PBE0 run on LiIn (Fd-3m) finished: atomic volume = 19.7 Å³/atom [measured: volume = 19.53 Å³/atom (diffraction)]
HSE12s run on Ca2InSn (P4/mmm) finished: atomic volume = 28.1 Å³/atom
r2SCAN+rVV10 run on MgUCl6 (C2/m) finished: me* (6° from [100]) = 6.2 m_0, electron effective mass along a direction 6° from the reciprocal axis c* = 24 m_0
HSE06 run on Ba₂BN₂F (#62), N-on-B antisite defect (NB) (remark: further charges may be stable) finished: (2+/0) transition level above the valence band = 1.54 eV, (2+/0) transition level below the conduction band = 2.16 eV, (0/-) acceptor level above the valence band = 3.18 eV, (0/-) acceptor level below the conduction band = 0.51 eV, (-/2-) double acceptor level above the valence band = 3.49 eV, (-/2-) double acceptor level below the conduction band = 0.20 eV
MVS run on SrZrSb2 (R-3m), on the lattice of SrTiSb2 finished: DOS within ~0.2 eV of EF = 0.164 states/eV per atom, mean carrier speed at the Fermi energy = 6.089 10⁵ m/s
r2SCANh run on Rb2CuVS4 (Fddd), on the r2SCAN+rVV10 structure finished: calculated smallest direct gap = 2.43 eV
derived from HSE06, and from the study of self-trapping (r2SCAN, with the carrier's self-interaction removed) run on CeLiRbO₃ (#63) finished: calculated bandgap minus the depth of the self-trapped hole (STH) level = 3.06 eV
r2SCAN run on Ga₃Pt₁₂Sb (#123) finished: principal component of the electric field gradient at the antimony site = 5.35 ×10²¹ V/m², η of the EFG at Sb = 0.00, Sb quadrupolar coupling magnitude = 70.3 MHz, Sb NQR frequency ν_NQR (highest line) = 21.1 MHz
r2SCAN+rVV10 run on Dy₂KCl₇ (#14), temp. 300 K finished: a-axis lattice thermal conductivity = 0.72 W m⁻¹ K⁻¹, LTC along the b-axis = 0.61 W m⁻¹ K⁻¹, lattice thermal conductivity along the c axis = 0.30 W m⁻¹ K⁻¹
HSE06 run on a-Hf₁₈.₁₈La₁₈.₁₈O₆₃.₆₄, holes trapped by the film itself (remark: this method failed its lab check; a learned potential made the glass) finished: site-to-site standard deviation of the ε(+2/+1) transition level relative to the valence band maximum = 0.13 eV, site-to-site standard deviation of the ε(+1/0) transition level relative to the valence band maximum = 0.09 eV, site-to-site standard deviation of the ε(+2/0) transition level relative to the valence band maximum = 0.09 eV
r2SCAN run on CaAu4Ge2 (C2/m) finished: C11 = 121 GPa, C12 = 86.4 GPa, C13 = 78.7 GPa, C22 = 113 GPa, C23 = 57.9 GPa, C33 = 112 GPa
r2SCAN run on Ca₅TeSe₄ (#71) (remark: without LO-TO splitting) finished: highest phonon wavenumber at q = 0 (without LO–TO splitting) = 242 cm-1
r2SCAN with HSE06 band edges run on Nb2P4O15 (P21), F on O's site, site 2a at 0.16 0.21 0.32 (remark: further charges may be stable) finished: (+/0) donor level above the valence band = 3.88 eV
r2SCAN run on AlAg₃S₃ (#14) finished: electron effective mass for density of states calculations = 0.25 m_0, effective conduction band density of states (300 K) = 3.1e+18 cm^-3, energy offset of the second conduction band from the first = 1.11 eV, mh* = 0.76 m_0, valence band DOS mass = 0.88 m_0, NV (300 K) = 2.1e+19 cm^-3
HSE06 run on Sr₃O₅C (#140), interstitial Li atom (Liᵢ) (remark: further charges may be stable) finished: (+/0) donor level above the valence band = 5.56 eV, (+/0) donor level below the conduction band = 1.02 eV
HSEsol run on ZrPbO₄ (#88) finished: magnetic moment = 0.00 μB/atom